Simulation summary

Q: What does r2SCAN give for ReGa₃ in Cmmm?
A: The total magnetic moment per atom is 0.0 μB/atom.

Q: What does r²SCAN+U give for schafarzikite-type CoAs₂O₄?
A: The total magnetic moment per atom is 0.0 μB/atom.

Q: What does r²SCAN+rVV10 give for Mg₅Hg₃ in P6₃/mcm?
A: The total magnetic moment per atom is 0.0 μB/atom.

Task: estimate the r²SCAN+rVV10 result for Pd(NO3)2 in P21/c.
Answer: total magnetic moment per atom 0.0 μB/atom

Task: estimate the PBE result for antiperovskite Ca3BiN in Pm-3m.
Answer: total magnetic moment per atom 0.0 μB/atom

Task: estimate the r2SCAN result for Cs₂NaSbF₆ in Fm3̄m.
Answer: total magnetic moment per atom 0.0 μB/atom

Task: estimate the r²SCAN+U result for LaNiO₃ in R3̄c.
Answer: total magnetic moment per atom 0.2 μB/atom

Task: estimate the PBEsol result for MnFePd₃Ni₃ in P4̄m2.
Answer: total magnetic moment per atom 1.2 μB/atom

Q: What does r2SCAN give for InThTe in P4/nmm?
A: The total magnetic moment per atom is 0.0 μB/atom.

Task: estimate the r²SCAN+rVV10 result for RbCu₂TaO₅ in P4/mmm.
Answer: total magnetic moment per atom 0.0 μB/atom

Task: estimate the r2SCAN result for CsNa₂H₃ in I4/mmm.
Answer: total magnetic moment per atom 0.0 μB/atom

Task: estimate the r²SCAN+rVV10 result for NaLi₃I₄ in P3m1.
Answer: total magnetic moment per atom 0.0 μB/atom

Q: What does r2SCAN give for Li₂SiF₆ in P312?
A: The total magnetic moment per atom is 0.0 μB/atom.

Q: What does r²SCAN+rVV10 give for La₄NiMn₃O₁₂ in P1̄?
A: The total magnetic moment per atom is 0.7 μB/atom.

Task: estimate the vdW-DF-C09 result for FeCoB₂ in Pmc2₁ (under biaxial strain of -1.2% in the (001) plane).
Answer: total magnetic moment per atom 0.3 μB/atom

Q: What does r2SCAN give for TiTaCo₄Al₂ in P4/mmm?
A: The total magnetic moment per atom is 0.4 μB/atom.

Q: What does r2SCAN give for LiZnIn in Pmma?
A: The total magnetic moment per atom is 0.0 μB/atom.

Task: estimate the r2SCAN result for Be(BF4)F in P63mc.
Answer: total magnetic moment per atom 0.0 μB/atom

Task: estimate the r2SCAN result for Sc₂Rh₆P in Fm3̄m (remark: the magnetic order is undecided).
Answer: total magnetic moment per atom 0.0 μB/atom

Q: What does PBE0 give for LuAlF₆ in Fm3̄m?
A: The total magnetic moment per atom is 0.0 μB/atom.

Task: estimate the r2SCAN result for MgHgIn in Pnma.
Answer: total magnetic moment per atom 0.0 μB/atom

Q: What does rev-vdW-DF2 give for DySI in Pmmn (remark: 4f moments left out)?
A: The total magnetic moment per atom is 0.0 μB/atom.

Task: estimate the PBE result for FeGe in C2/m.
Answer: total magnetic moment per atom 0.5 μB/atom
Experimentally, FeGe (cubic B20, P213) has a saturation moment per atom of 0.5 μB.

Q: What does r²SCAN+U give for Ca2NiFeO6 in R-3?
A: The total magnetic moment per atom is 0.4 μB/atom.

Q: What does r²SCAN+rVV10 give for NaZn₄P₃ in P4/mmm?
A: The total magnetic moment per atom is 0.0 μB/atom.

Task: estimate the rev-vdW-DF2 result for NbS₂ICl in P1̄.
Answer: total magnetic moment per atom 0.0 μB/atom

Q: What does r2SCAN give for TlCu₄S₃ in P4/mmm?
A: The total magnetic moment per atom is 0.0 μB/atom.

Q: What does r2SCAN give for Ac5Ge3 in P63/mcm (remark: the magnetic order is undecided)?
A: The total magnetic moment per atom is 0.1 μB/atom.

Q: What does r2SCAN give for SrPd₂Zn in R3̄m?
A: The total magnetic moment per atom is 0.0 μB/atom.

Q: What does r2SCAN give for MnRhAl₂ in P4/mmm?
A: The total magnetic moment per atom is 0.0 μB/atom.

Task: estimate the r²SCAN+rVV10 result for Tl₃HgBr₄ in P4/mmm.
Answer: total magnetic moment per atom 0.0 μB/atom

Task: estimate the HSE06 result for KNaCu₄P₂ in R3m.
Answer: total magnetic moment per atom 0.0 μB/atom